Simulation summary

formula  space group  case  method  remark  result  measured
Sc3RuPt2Ga3  P-62m, No. 189  -  r2SCAN  -  resistivity ρ at 300 K 56.0 μΩ-cm  -
Mg3Ga  Pm-3m, No. 221  -  PBEsol  -  incompressibility 45 GPa  -
Ta3Nb2Pt  Cmmm, No. 65  -  PBEsol+DMFT  -  largest persistent d-electron local moment in the paramagnet 0.095 Bohr magnetons; largest unscreened (instantaneous) d-shell local moment 1.709 Bohr magnetons; m*/m_band 1.041  -
CeCuSb2 (101)  P4/nmm, No. 129  Sb termination above CuSb  r2SCAN  -  surface energy 0.76 J m-2  -
ScPdAs  Pnma, No. 62  -  r2SCAN  -  orbital-resolved DOS at EF for Sc 3d (eV⁻¹ per Sc atom) 0.063; orbital-resolved DOS at EF for Pd 4d (eV⁻¹ per Pd atom) 0.009; orbital-resolved DOS at EF for As 4s (eV⁻¹ per As atom) 0.00; orbital-resolved DOS at EF for As 4p (eV⁻¹ per As atom) 0.006  -
half-Heusler HfPdSn  F-43m, No. 216  -  PBEsol  -  a-axis lattice constant 6.284 Å  a = 6.299 Å (diffraction)
non-crystalline Si0.859C0.141:H (22 at.% H, 1.996 g/cc)  -  -  r2SCAN with HSE06's shift  a learned potential made the glass; this method failed a lab check: refractive index  n(633 nm) 3.577  -
B1 CaS  -  -  r2SCAN  -  formation enthalpy -2.46 eV/atom  formation enthalpy = -473.2 kJ/mol (298 K)
TiRh2Zn  P4/mmm  -  r2SCAN  -  electron occupation of the 3d subshell per titanium atom 2.8; DOS-weighted average of E − EF over occupied Ti 3d states -3.05 eV; electron occupation of the 4d subshell per rhodium atom 8.5; DOS-weighted average of E − EF over occupied Rh 4d states -3.12 eV; electron occupation of the 3d subshell per zinc atom 9.9; DOS-weighted average of E − EF over occupied Zn 3d states -7.37 eV  -
SrCaMgP2  -  (110) surface slab, approximately 8 Å thick, indexed in the ordered unit cell, with Cd on the outermost Ca sites  PBEsol  -  CBM depth below vacuum 2.98 eV  -
Pt5ZnAl2  Cmmm  -  r2SCAN  -  formation enthalpy -0.84 eV/atom  -
Li8Mn2Pa2O11  P1, No. 1  -  r2SCAN+U  -  stiffness coefficient c45 11.9 GPa; stiffness coefficient c46 -5.9 GPa; stiffness coefficient c56 -5.1 GPa  -
Zr8C4N  P-4m2, No. 115  -  TM  -  electronic density of states near the Fermi level (within about 0.4 eV) 0.491 states/eV per atom  -
V4MoCr3  Pmmm, No. 47  -  r2SCAN  -  Re(ε) at 633 nm 11; ε2 at 633 nm 29  -
Hg(NH2)Cl  Pmma, No. 51  -  r2SCAN+rVV10  -  EFG Vzz (N) 0.62 ×10²¹ V/m²; magnitude of e²qQ/h at the N site 0.306 MHz; highest ν_NQR(N) 0.291 MHz; EFG Vzz (H) 3.10 ×10²¹ V/m²; (Vxx − Vyy)/Vzz at the H site 0.04  -
Pt4B3  C2/c, No. 15  -  r2SCAN  -  V/N 12.6 Å³ per atom  -